Calculated properties

the study of a defect (r2SCAN, along one configuration coordinate) gives Zn_Bi in hexagonal Bi2Ge3O9 (P6_3/m) a FWHM of the defect emission band at 300 K of 0.78 eV and a Huang-Rhys factor of the defect of 30.9. RPA@r2SCAN gives cubic AuSn2 (Fm-3m) an enthalpy of formation of -0.03 eV per atom. In experiments on AuSn2 (Pbca), the formation enthalpy is -42.5 kJ/mol (by solution calorimetry). r2SCAN predicts that hexagonal La3AuSnS7 (P6_3) has an avg. Bader charge (La) of 1.95 e, an avg. Bader charge (Au) of -0.01 e, an avg. Bader charge (Sn) of 1.59 e and an avg. Bader charge (S) of -1.06 e. r2SCAN gives ZrAu6Al (C2/m) a shortest Au–Al distance of 2.68 Å and a shortest Zr–Au distance of 2.83 Å. r2SCAN+U+rVV10 predicts that monoclinic MnIBr2 (Cm) has an enthalpy of formation of -0.76 eV per atom. PBEsol gives Au6CdAg (Cmmm) a lowest zone-centre optic mode frequency (negative when imaginary) of 55.17 cm⁻¹. r2SCAN+rVV10 with HSE06 band edges predicts that a tetragonal Zr9S2(110) contact to cubic KTaO3(110) (remark: this method failed a lab check: a barrier's change between two metals on one substrate) has a barrier height Φ_Bn of -0.24 eV and a barrier height Φ_Bp of 3.67 eV. r2SCAN predicts that orthorhombic Ni3Rh2 (Immm) has a reflectance at a wavelength of 450 nm of 70 %, a reflectance at a wavelength of 550 nm of 70 %, a reflectance at a wavelength of 633 nm of 72 % and a reflectance at a wavelength of 650 nm of 72 %. r2SCAN gives tetragonal CuAgAuZn (I-4m2) an interband ε_2 averaged over 800–2500 nm of 14. r2SCAN+rVV10 predicts that I222 Ag2BaSnSe4(001) on Pmc21 ScAlN2(110) [wurtzite (10-10)] has a W_sep of 0.824 J/m², a minimum interfacial distance of 2.14 Å and a dipole potential step across the interface of 1.21 eV. HSE06+D3(BJ) predicts that tetragonal AgH4WNS4 (I-4) has a lowest zone-centre optic mode frequency (negative when imaginary) of -169.0 cm⁻¹. r2SCAN+rVV10 predicts that WMo3Se2S6 (P-6m2) has a m_e* (DOS) of 2.6 mₑ, an effective density of states for electrons at T = 300 K of 1.1e+20 per cm³, a gap to the next-higher conduction band of 0.00 eV, a m_h* of 0.83 mₑ, a density-of-states mass m_d* for holes of 1.6 mₑ and an effective DOS N_v (T = 300 K) of 5.3e+19 per cm³. MS-B86bl predicts that BaAg2As2 (I4/mmm) (+1.6% uniaxial strain along [001]) has a density of states N(E) averaged over approximately E_F ± 0.2 eV of 0.387 states/eV per atom, a strain-induced change in total energy of 1.016 meV atom⁻¹ and a uniaxial tensile stress (negative in compression) of 0.663 GPa. r2SCAN+rVV10 gives rhombohedral ordered In0.5Al0.5As (R3m) (at 300 K) a frequency below which phonons contribute 50% of κ_L in 100 nm grains of 78 cm⁻¹ and a frequency below which phonons contribute 90% of κ_L in 100 nm grains of 152 cm⁻¹. r2SCAN predicts that rhombohedral Sc8CAs3Te4 (R-3m) has a shear modulus of elasticity of 55.9 GPa, a modulus of elasticity in tension of 137 GPa, a Poisson's ratio σ of 0.23, a ρ of 5.26 g/cm^3, a bulk modulus of 83.9 GPa and a universal anisotropy index A^U of 0.18. r2SCAN predicts that hexagonal Zr4SnC2Sb (P-6m2) (at 3 GPa) has a volume per atom of 17.7 Å³/atom. Boltzmann equation in r2SCAN gives brownmillerite-type Ca2Al2O5 a relative coherence contribution to the lattice thermal conductivity at 300 K (BTE, r2SCAN) of 16.33 %, a r2SCAN anisotropy ratio (max/min) of the lattice thermal conductivity κ_L at 300 K of 1.34, a κ_lat along the lowest-conductivity axis (T = 300 K, r²SCAN) of 4.62 W/m-K, an average frequency-normalised phonon broadening at 300 K at the r2SCAN level of 3.4 % and a r2SCAN BTE lattice thermal conductivity at 300 K, averaged over x, y and z of 5.40 W/m-K. r2SCAN+rVV10 gives trigonal BaCaNi3 (P3m1) a Drude plasma frequency of 2.85 eV, an rms electron group velocity at E_F of 3.48 ×10⁵ m/s, an interconnect figure of merit ρλ of 24.1 ×10⁻¹⁶ Ω m², a lowest Drude plasma frequency of 2.25 eV, a plasma frequency along the direction where it is highest of 3.11 eV and a resistivity–mean free path product along the best axis of 19.9 ×10⁻¹⁶ Ω m². r2SCAN+rVV10 gives monoclinic ordered Ta0.5Nb0.5S2 (Pm) an electron effective mass m* (in-plane) of 1.5 mₑ, a m_e* (DOS) of 3.7 mₑ, an effective density of states for electrons at T = 300 K of 1.8e+20 per cm³, an energy offset of the next same-spin conduction band of 0.16 eV, a m_h* of 1.5 mₑ and an in-plane hole mass of 1.1 mₑ. r2SCAN+U predicts that monoclinic La2BiNiO6 (P2_1/c) has a resistivity × MFP, worst axis of 431 ×10⁻¹⁶ Ω m² and a spin polarisation of the current of 26 %. r2SCAN+rVV10 gives cubic Fr2NaAmI6 (Fm-3m) a per-atom electron population of the occupied Am(6d) states of 2.1, a per-atom electron population of the occupied Am(5f) states of 6.4, an occupied Am 5f band center relative to the valence band maximum of -0.88 eV, a per-atom electron population of the occupied I(5p) states of 5.4 and an occupied I 5p band center relative to the valence band maximum of -1.54 eV. r2SCAN gives trigonal Sr2LaF7 (P3m1) a volume per atom of 14.8 Å³/atom. r2SCAN gives NaTl2PuF6 (C2/m) a Pu local moment of 4.34 μ_B. r2SCAN predicts that CuTiF6 (P-1) has an elastic stiffness C45 of -3.9 GPa, an elastic stiffness C46 of 3.7 GPa and an elastic stiffness C56 of 15.4 GPa.